## Al<sub>3</sub>AgAs<sub>2</sub>Te<sub>2</sub> (No. 115)
r²SCAN+rVV10 and r²SCAN results
most intense Raman peak: 105 cm^-1
strongest Raman peak area as % of total spectral area: 35
Raman efficiency of the strongest peak: 1000 ×10⁻⁹ per cm per sr
Raman efficiency summed over all modes: 2900 ×10⁻⁹ per cm per sr
average ion-clamped dielectric constant: 8.00

## Zr2V3Ru (P63/mmc), Hf substituting for Zr, 1 in 12
r²SCAN+SOC results
N(E) within ~0.4 eV of E<sub>F</sub>: 0.954 states/eV per atom

## InZn<sub>2</sub>Rh<sub>4</sub>Hf (No. 123)
PBEsol with spin–orbit coupling results
plasma frequency along the a axis: 3.5 eV
ω<sub>p</sub> (E ∥ c): 3.6 eV

## Rb<sub>2</sub>GeO<sub>3</sub> (No. 14)
r2SCAN meta-GGA results
mean net atomic charge of Rb from Bader analysis: 0.86 e
mean net atomic charge of Ge from Bader analysis: 2.38 e
mean net atomic charge of O from Bader analysis: -1.36 e

## ThSi2-type yttrium disilicide (No. 141), +1% (110) biaxial strain, out-of-plane dimension fixed
HSE06 hybrid DFT results
computed energy band gap: 0.00 eV
measured: unstrained YSi2 (phase not stated): band gap = 0 eV (metallic, no gap)

## Pd<sub>2</sub>MnV (No. 123)
r2SCAN meta-GGA results
magnetization: 0.34 T
Fermi-level spin polarization: -80 %

## mu-phase Fe<sub>6</sub>Ta<sub>7</sub>, (10-11) surface, terminated by Ta over 2 Fe and, on the other side, terminated by Ta over Fe
r2SCAN meta-GGA results
mean surface energy γ: 2.91 J m⁻²
tensile surface stress averaged over both faces and all in-plane directions: 2.6 N/m

## SrZnOS (strontium zinc oxysulfide) (No. 36)
r2SCAN meta-GGA results
largest electro-optic tensor element r<sub>ij</sub>: 1.42 pm/V
(n³r)_max: 11.3 pm/V
highest n³r normalized by the relative permittivity in the field direction: 1.40 pm/V

## Hf2TiNbN (P4/mmm)
SevenNet-0 (machine-learned potential) results
wavenumber of the lowest-lying optical phonon at the Brillouin zone centre (negative if imaginary): 33.95 cm^-1

## VAgRbTe<sub>3</sub> (No. 11)
r²SCAN+rVV10 results
V<sub>zz</sub>(V): 3.50 ×10²¹ V/m²
(V<sub>xx</sub> − V<sub>yy</sub>)/V<sub>zz</sub> at the V site: 0.04
magnitude of C<sub>Q</sub>(V): 4.40 MHz
V NQR frequency ν<sub>NQR</sub> (highest line): 0.943 MHz

## wurtzite aluminium nitride, substitutional C on the N site next to substitutional C on the N site
HSE06 hybrid DFT results
remark: shallow levels aren't counted
minimum stable defect charge q: -2 e

## Y6Te3SeS2 (C2/m)
r²SCAN+rVV10 results
Fermi-level density of states g(E<sub>F</sub>) in the presence of SOC: 0.30 per eV per atom

## Co<sub>5</sub>V<sub>2</sub>Ta (No. 139), (100) surface, 3.6 Å thick
MACE-MPA-0 (machine-learned potential) results
surface energy γ: 2.46 J m⁻²

## YF<sub>3</sub>(010) (Pnma) covered by Al(100) (Fm-3m)
r²SCAN+rVV10 results
remark: this method failed a lab check: work of separation
W<sub>sep</sub>: 0.223 J m⁻²

## ZnLi<sub>2</sub>GeS<sub>4</sub> (No. 33)
HSE06 hybrid DFT results
computed min. direct gap: 3.90 eV
computed energy gap including spin-orbit interaction: 3.88 eV
measured: ZnLi2GeS4 (β, monoclinic, Pc): band gap = 3.49 eV

## C11H7Cl2NS (P21)
r²SCAN+rVV10 results
V<sub>zz</sub>(N): -8.99 ×10²¹ V/m²
(V<sub>xx</sub> − V<sub>yy</sub>)/V<sub>zz</sub> at the N site: 0.07
magnitude of C<sub>Q</sub>(N): 4.44 MHz
N NQR frequency ν<sub>NQR</sub> (highest line): 3.41 MHz
V<sub>zz</sub>(S): -22.6 ×10²¹ V/m²
(V<sub>xx</sub> − V<sub>yy</sub>)/V<sub>zz</sub> at the S site: 0.83

## V<sub>2</sub>Se<sub>3</sub>S (No. 187)
r²SCAN+rVV10 results
magnetic moment: 0.00 Bohr magnetons per atom

## SnIn<sub>3</sub>Ag<sub>4</sub> (No. 25)
r2SCAN meta-GGA results
g(E<sub>F</sub>): 0.29 per eV per atom

## Ir2B3 (P63/mmc), (10-12) surface
r2SCAN meta-GGA results
surface energy γ: 1.87 J m⁻²

## SrTiO<sub>3</sub> (strontium titanium oxide) (No. 99), Ti vacancy, at the allowed chemical potentials that minimize its formation energy
r²SCAN with HSE06 band edges results
remark: further charges may be stable; By its imaginary polar vibration the perfect crystal would distort at 0 K, and these numbers are for the undistorted form
formation energy for E<sub>F</sub> in the middle of the band gap: 2.62 eV

## GaAuMg (No. 189)
r2SCAN meta-GGA results
upper limit of the phonon spectrum: 244 cm^-1
first moment of the normalized phonon density of states: 139 cm^-1
T<sub>D</sub> derived from the average phonon frequency: 266 K
largest gap in the vibrational density of states (VDOS): 15 cm^-1
zero-point energy (ZPE): 25.8 meV atom⁻¹
specific isochoric heat capacity c<sub>v</sub> at T = 298 K: 0.246 J/(g K)

## Ga<sub>2</sub>BaAs<sub>2</sub>O<sub>7</sub> (No. 155), (01-12) surface
r2SCAN meta-GGA results
surface energy γ: 0.78 J m⁻²

## BeLiAs (No. 129), under biaxial strain of +3% in the (100) plane
DFT (PBEsol) results
cell volume per atom: 15.0 Å^3/atom
measured: unstrained BeLiAs (P4/nmm): volume = 14.57 Å³/atom (diffraction)

## Zn2Al2Se5 (P21)
r2SCAN meta-GGA results
cell volume per atom: 24.1 Å^3/atom

## K2CoPt2S4 (C2/m)
r2SCAN meta-GGA results
remark: the magnetic order is undecided
maximum local magnetic moment: 1.02 μB
magnetization: 0.00 T
ferromagnetic stabilization energy relative to the lowest competing magnetic order: -1 meV per magnetic atom

## V<sub>4</sub>CaO<sub>11</sub> (No. 63), (010) surface
r2SCAN meta-GGA results
surface energy γ: 0.34 J m⁻²

## Ni<sub>6</sub>LiO<sub>6</sub>F (No. 139)
HSE06 hybrid DFT results
largest magnitude of the magnetisation integrated over one Ni-centred atomic sphere: 1.68 μB

## Sn<sub>2</sub>CaF<sub>6</sub> (No. 15)
r2SCAN meta-GGA results
mean on-site interatomic force constant (IFC) for Ca: 122 N/m
mean on-site interatomic force constant (IFC) for Sn: 176 N/m
mean on-site interatomic force constant (IFC) for F: 86 N/m

## SnPb<sub>2</sub>Se<sub>2</sub>Te (No. 164), under biaxial strain of +4.5% in the (10-10) plane
r²SCAN+SOC results
cell volume per atom: 31.7 Å^3/atom

## MnPdPtIn (I-4m2)
r2SCAN meta-GGA results
mean net atomic charge of Mn from Bader analysis: 0.95 e
mean net atomic charge of Pd from Bader analysis: -0.56 e
mean net atomic charge of Pt from Bader analysis: -1.14 e
mean net atomic charge of In from Bader analysis: 0.75 e

## SnV4Se8 (F-43m)
r2SCAN meta-GGA results
bulk modulus −V(∂P/∂V): 55.2 GPa

## MnRu3Al2 (Cmmm)
r2SCAN meta-GGA results
colour parameter L*: 74
CIE a*: 5
CIELAB yellow-blue coordinate b*: -2
colour coordinate C* (CIELAB): 6